Computed values

monoclinic Bi2Zr [C2/m, no. 12]; r2SCAN+rVV10; L*: 76; CIELAB a*: -1; yellowness (b*): -2; CIELAB chroma: 2
monoclinic NpCu2Cs3Br9 [C2/m, no. 12]; r2SCAN+rVV10; distance between the nearest copper and bromine atoms: 2.50 Å; distance between the nearest neptunium and bromine atoms: 2.81 Å; distance between the nearest cesium and bromine atoms: 3.66 Å
L21 InCu2Zr; r2SCAN meta-GGA; lowest optical-branch frequency at the BZ center (negative for an imaginary mode): 130.4 cm^-1
I4/mcm Mo5Si3(100) on Fm-3m CaSe(100); r2SCAN+rVV10 (remark: this method failed a lab check: work of separation); W_sep: 1.53 J/m^2
monoclinic SnBeAsP(010) [Cc, no. 9], P-terminated, with Be beneath; r2SCAN meta-GGA; onset of empty surface states below the bulk CB edge: 0.40 eV; isotropic surface stress f (tensile positive): 0.5 N/m
orthorhombic Ga3Co2Ca [Cmcm, no. 63]; r2SCAN meta-GGA; √⟨u²⟩ per Cartesian component for Ca at 0 K: 0.056 Å; √⟨u²⟩ per Cartesian component for Co at 0 K: 0.041 Å; √⟨u²⟩ per Cartesian component for Ga at 0 K: 0.043 Å
GaAl5N3As3 [P3m1]; DFT (PBEsol); elastic Debye temperature θ_D: 433.0 K
tetragonal Ag6MgSb [P4/mmm, no. 123]; r2SCAN meta-GGA; average Bader charge of Mg: 1.56 e; average Bader charge of Ag: -0.26 e; average Bader charge of Sb: -0.02 e
triclinic Hg2Cd2Te3S [P1, no. 1]; Stillinger-Weber (force field); G_VRH: 19.49 GPa; polycrystalline Young's modulus (Hill): 51.36 GPa; ν (Hill average): 0.318; isotropic aggregate V_P: 3.255 km/s; v_t (polycrystal): 1.683 km/s; elastic Debye temperature θ_D: 177.8 K
tetragonal Al2IrRhCo2Mn2 [P-4m2, no. 115]; r2SCAN meta-GGA; V_zz(Al): 0.23 ×10²¹ V/m²; η of the EFG at Al: 0.98; size of the Al NMR quadrupolar coupling C_Q: 0.823 MHz; highest-frequency Al NQR line: 0.218 MHz
orthorhombic indium antimonide (InSb) [Cmcm, no. 63]; r2SCAN meta-GGA; average volume per atom: 29 Å³/atom; vs expt.: InSb (F-43m): volume 34.12 Å³/atom (diffraction)
monoclinic calcium dichromate (CaCr2O7) [P21, no. 4]; r2SCAN meta-GGA; largest phonon frequency in the Brillouin zone: 1077 cm^-1; ω_LO,max at Γ: 1077 cm^-1; DOS-weighted average phonon frequency ω_av: 409 cm^-1; equivalent Debye temperature for the first phonon frequency moment: 784 K; max. phononic bandgap width: 242 cm^-1; zero-point vibrational energy (ZPVE): 76.0 meV per atom
monoclinic strontium tellurite (SrTeO3) [P21/c, no. 14], for T = 300 K; r2SCAN meta-GGA; κ_lat: 2.0 W/(m·K); isotopically pure lattice thermal conductivity: 2.0 W/(m·K); lattice thermal conductivity of a polycrystal with 100 nm grains: 1.6 W/(m·K); lattice thermal diffusivity: 1.0 mm²/s; C_V: 1.97 MJ/(m³ K); anharmonic linewidth/frequency (heat-capacity-weighted, %): 3.4
Si→Ga substitution at the NiSi(010)/Si(001) junction interface, areal density 1.69 × 10¹⁴ cm⁻²; HSE06 hybrid DFT (remark: an idealized interface; the same calculation in r2SCAN failed its lab check); E(impurity at interface) − E(impurity in bulk Si): -1.23 eV; E_seg (relative to bulk NiSi): -0.23 eV; dopant energy difference (NiSi interior minus Si interior): -0.99 eV; Schottky barrier height change for electrons relative to the clean interface: 0.03 eV
orthorhombic indium arsenate (InAsO4) [Cmcm, no. 63]; HSE06 hybrid DFT; computed band gap: 3.5 eV
rhombohedral TlNi2Fe2 [R-3m, no. 166]; DFT (PBEsol); density of electronic states g(E) within roughly 0.2 eV on either side of the Fermi level: 1.049 states/eV per atom; electron spin polarization in an energy window around E_F: -60.07 %; G_VRH: 32.02 GPa; polycrystalline Young's modulus (Hill): 89.97 GPa; C11: 272.9 GPa; C12: 129.7 GPa
CaB2GeO6 [R-3]; DFT (PBEsol); static dielectric constant κ: 9
RbPuO4 [P21/c]; r2SCAN shifted to the HSE06 gap; long-wavelength index of refraction: 2.06; high-frequency dielectric constant: 4.25; real part of the complex refractive index at 589 nm: 2.16; zero-frequency electronic birefringence Δn(0): 0.087; Δn at 589 nm: 0.129; Abbe's number: 12
C5H11N3S [P21/c]; r2SCAN+rVV10; m_h at 2° to [100]: 1.8 mₑ; hole effective mass along [010]: 20 mₑ; hole eff. mass (2° from ab-plane normal): 37 mₑ
CuCNS [P63mc], -2.4% uniaxial strain along [1-100]; DFT (PBEsol); lowest optical-branch frequency at the BZ center (negative for an imaginary mode): 18.02 cm^-1; mean high-frequency relative permittivity: 5.027; static refractive index n(0) averaged over directions: 2.242
tetragonal CoCrLuSi2 [P4/nmm, no. 129]; r2SCAN meta-GGA; net magnetic moment μ: 0.0 μB/atom
hexagonal Nb5Si3B [P63/mcm, no. 193]; r2SCAN meta-GGA; real permittivity ε′ at 633 nm: 0.80; imaginary part of the dielectric constant at a wavelength of 633 nm: 22
hexagonal InZr4C2S(11-20) [P-6m2, no. 187], 6.7 Å slab; HISS; WF: 3.1 eV
tetragonal Al4Cu [I4/mmm, no. 139]; DFT (PBEsol); incompressibility: 97 GPa
tetragonal MoWN [P4/nmm, no. 129], constrained to the VMoN lattice; r2SCAN meta-GGA; lowest optical-branch frequency at the BZ center (negative for an imaginary mode): 117.7 cm^-1
tetragonal SnMnNa2S4 [I-4, no. 82]; DFT (PBEsol); average volume per atom: 25 Å³/atom
rhombohedral SrB2PtO6 [R-3, no. 148]; HSE06+BSE; E_opt (first bright exciton): 3.674 eV
Y3Fe2CoNi6 [R-3m]; r2SCAN meta-GGA; distance between the nearest iron and nickel atoms: 2.41 Å; distance between the nearest cobalt and nickel atoms: 2.53 Å; distance between the nearest yttrium and nickel atoms: 2.88 Å; distance between the nearest yttrium and iron atoms: 2.89 Å
rhombohedral AuOF [R-3, no. 148], F on the O site (F_O); HSE06 hybrid DFT; trap level E_t − E_v (0/+): 2.00 eV; trap depth E_c − E_t (0/+): 1.23 eV; trap level E_t − E_v (-/0): 3.21 eV; trap depth E_c − E_t (-/0): 0.02 eV
BaAs2 [Pc], electrons; HSE06 + spin-orbit coupling; Seebeck coefficient at 900 K and a carrier concentration of 1e+18 cm⁻³: -319 μV/K; Seebeck coefficient at 900 K and a carrier concentration of 1e+19 cm⁻³: -408 μV/K; Seebeck coefficient at 900 K and a carrier concentration of 1e+20 cm⁻³: -236 μV/K; Seebeck coefficient at 900 K and a carrier concentration of 1e+21 cm⁻³: -106 μV/K
Au7Pd5, slab cut parallel to the (100) plane, ~13 Å thick ({10-12} of the parent hexagonal lattice), outermost Au replaced by Ni; r2SCAN meta-GGA; density of electronic states g(E) within roughly 0.2 eV on either side of the Fermi level: 0.579 states/eV per atom; electron spin polarization in an energy window around E_F: -23.51 %; highest spin moment of any atom: 1.203 μB
Sr2NbO4 [I4/mmm], +2% uniaxial strain along [110]; MACE-MPA-0 (machine-learned potential) (remark: without LO-TO splitting); highest optical phonon frequency at Γ: 547 cm^-1